First-principles data

At the r2SCAN+U level, Rb2CaNiF6 in Fm-3m shows a computed band gap of 5.6 eV.

According to r2SCAN+rVV10, ordered GaAlTe₁.₅Se₁.₅ in Cm (keeping the Ga₂Al₂Te₃S₃ lattice) has a computed band gap of 1.3 eV.

When CdTe (P63mc) is measured, the band gap is 1.47 eV (film, UV-Vis absorption). At the CAM-B3LYP level, hexagonal CdTe shows a computed band gap of 3.9 eV.

Experiment gives In2S3 (I41/amd) a band gap of 2.1 eV. At the HSE06 level, In2S3 in C2/m shows a computed band gap of 1.4 eV.

Measurements on unstrained Li3VO4 (Pmn21) find an optical gap of 3.87 eV (single crystal, UV-visible transmission edge). According to PBEsol, Li₃VO₄ in P2/c (uniaxially strained by -3% along [010]) has a computed band gap of 2.2 eV.

Experimentally, BaHfN2 (P4/nmm) has a band gap of 2.17 eV (polycrystal, optical absorption edge). According to r2SCAN, BaHfN₂ in P4/nmm has a computed band gap of 1.7 eV.

According to r2SCAN, Ni₂CoGe in I4/mmm has a computed band gap of 0.0 eV.

According to r2SCAN, AgAu₅Zn₆ in Cmmm has a computed band gap of 0.0 eV.

At the r2SCAN+rVV10 level, Ca2CdCl6 in C2/m shows a computed band gap of 4.5 eV.

At the DD-r2SCANH+SOC level, BeZn4SeTe4 in Imm2 (+1.5% biaxial strain in the (001) plane, other dimensions held) shows a computed band gap of 2.4 eV.

At the HSE06 level, Ba₂PdP in P2₁/m shows a computed band gap of 0.0 eV.

According to r2SCAN, La₇Cu₃ in P6₃mc has a computed band gap of 0.0 eV.

According to HSE06, LiAc(CN₂)₂ in P2₁/m has a computed band gap of 4.5 eV.

At the r2SCAN+U level, FeOF in P21/c shows a computed band gap of 2.6 eV.

According to CAM-B3LYP, YAgS₂ in P3m1 has a computed band gap of 6.0 eV.

At the PBEsol level, RbCO₃ in R3̄c (-2.4% (112̄0) biaxial strain) shows a computed band gap of 0.0 eV.

At the SCAN level, NbAu₂ in Immm shows a computed band gap of 0.0 eV.

According to r2SCAN, Co6AgP4 in P-6m2 has a computed band gap of 0.0 eV.

At the HSE06 level, CsCoBr₃ in P6₃/mmc shows a computed band gap of 2.7 eV.

According to PBEsol0, Al3PAs2 in I-4m2 (+1.6% biaxial strain in the (110) plane) has a computed band gap of 2.6 eV.

According to HSE06, La₄N₂Se₃ in C2/c has a computed band gap of 2.4 eV.

According to TPSSh, YAgSe₂ in C2/m (-3% (100) biaxial strain) has a computed band gap of 2.1 eV.

According to HSE06, SrAsSe2F in P4/nmm has a computed band gap of 0.5 eV.

According to HSE06, (NH4)2Fe3(P2O7)2·2H2O in P21/c has a computed band gap of 4.0 eV.

Experimentally, GeTe (amorphous) has an optical gap of 0.5 eV (300 K, photon energy where absorption coefficient is 100 cm-1, optical absorption). At the HSE06 level, GeTe in Pnma shows a computed band gap of 0.5 eV.

Experimentally, unstrained SiSe2 (phase not stated) has a band gap of 2.4 eV. According to SOGGA11, SiSe2 in P-3m1 (-1% uniaxial strain along [11-20]) has a computed band gap of 0.3 eV.

At the r2SCAN level, Hf₃Al₂N in P4₁32 shows a computed band gap of 0.0 eV.

At the HSE06 level, KNiAlH6 in Imma shows a computed band gap of 1.9 eV.

At the HSE06 level, RhPtAs in F4̄3m shows a computed band gap of 0.0 eV.

According to HSE06, In₂AsPS₆ in Pmmm has a computed band gap of 1.9 eV.

At the HSE06 level, W3MoRu2 in Cmmm (on the lattice of Nb3MoRu2) shows a computed band gap of 0.0 eV.

At the HSE06 level, PdPtAg₁₀ in C2/m shows a computed band gap of 0.0 eV.